Computed values

DFT (r2SCAN) gives open-framework Si (Si24) (space group Cmcm) (remark: without LO-TO splitting) a highest optical phonon frequency at Γ of 536 cm⁻¹. When Si (Fd-3m) is measured, the highest zone-centre phonon is 521 cm⁻¹ (at room temperature, by Raman spectroscopy).
DFT (r2SCAN) predicts that cubic Am (space group #225) has a real part of the dielectric function at 633 nm of -0.47 and an imaginary part of the dielectric function at 633 nm of 22.
DFT (PBEsol) gives rhombohedral AgInSn (space group #160) a softest optical mode frequency at q = 0 (negative if unstable) of 43.87 cm⁻¹.
DFT (r2SCAN) gives rhombohedral BiMg2RhO6 (space group #146) (remark: signs depend on the cell's orientation) a piezoelectric stress constant (e11) of 0.18 C/m², a piezoelectric stress constant (e14) of 0.12 C/m², a piezoelectric stress constant (e15) of 0.10 C/m², a piezoelectric stress constant (e22) of -0.01 C/m², a piezoelectric stress constant (e31) of 0.44 C/m² and a piezoelectric stress constant (e33) of 0.39 C/m².